Computed values

Formula & Symmetry & System & experiment & Theory & Result \\
\hline
cubic boron monoarsenide & - & - & band gap 1.83 eV (zincblende, single crystal, UV-Vis transmission) & PBE0@PBE & computed band gap 2.45 eV \\
C15 Zn$_2$Hf & - & -0.8% biaxial strain parallel to (001) & - & PET-OMat-S (machine-learned potential) & total energy per atom referenced to zero strain 1.432 meV per atom; direction-averaged in-plane stress σ$_{ip}$ (positive for tension) -1.754 GPa \\
GaCoRb$_2$S$_4$ & C2 & - & - & r2SCAN & ΔH$_f$ -0.98 eV/atom \\
Ni$_3$FeSi$_2$ & P-3m1 & - & - & r2SCAN & magnetic moment per atom 0.00 μB/atom \\
YCoGeH2 & P-6m2 & - & - & r2SCAN+rVV10 & mass density 6.18 g/cm3; E$_{compound}$ − E$_{competing}$ phases 139 meV per atom; crystal binding energy relative to isolated atoms 4.07 eV/atom; DOS at the Fermi level 0.42 per eV per atom \\
Cu$_3$KS$_2$ & C2/m & - & density 4.46 g/cm³ (CsAg3S2 type, X-ray density, X-ray diffraction) & r2SCAN+rVV10 & mass density 4.68 g/cm3; E$_{compound}$ − E$_{competing}$ phases 12 meV per atom; crystal binding energy relative to isolated atoms 3.82 eV/atom \\
Ce$_3$BC$_3$ & P4/mmm & - & - & PBEsol & bulk resistivity at room temperature 22.1 uOhm cm \\
Cd$_3$SeS$_2$ & Imm2 & - & - & PBEsol & average volume per atom 25.8 Å^3/atom \\
FeNiLiO$_3$ & P3m1 & - & - & r2SCAN & mass density 5.10 g/cm3; crystal binding energy relative to isolated atoms 4.83 eV/atom \\
BiMgBa$_2$Sb & Cmc2$_1$ & - & - & HSE06 & computed band gap 1.08 eV \\
SrNaP & P-62m & - & - & r2SCAN+rVV10 & magnetic moment per atom 0.00 μB/atom \\
rhombohedral diarsenic tritelluride & - & - & As2Te3 (C2/m): formation enthalpy -38 kJ/mol & r2SCAN+D4 & ΔH$_f$ 0.01 eV/atom \\
LiBiTe2 & R-3m & - & - & r2SCAN, averaged at 300 K & average effective mass of holes 0.645 m_e \\
Fe$_2$NiLi$_2$O$_5$ & Cmcm & element: Fe & - & r2SCAN, calibrated & Fe-57 chemical isomer shift 0.52 mm/s \\
face-centered cubic metallic silver & - & shear strain of +4.5% between the [001] and [110] directions & unstrained Ag (Fm-3m): plasma energy 9.12 eV (Drude model) & r2SCAN & mean density of states in a window of roughly ±0.2 eV centred on E$_F$ 0.256 states/eV per atom; mean Fermi velocity ⟨v$_F$⟩ 14.70 10⁵ m/s; direction-averaged ω$_p$ 9.302 eV; (ρλ)_avg over directions 8.587 10⁻¹⁶ Ω m²; tangential stress 1.430 GPa \\
Mn$_2$Ca$_3$SrO$_8$ & P4mm & - & - & r2SCAN+U & ΔH$_f$ -2.76 eV/atom \\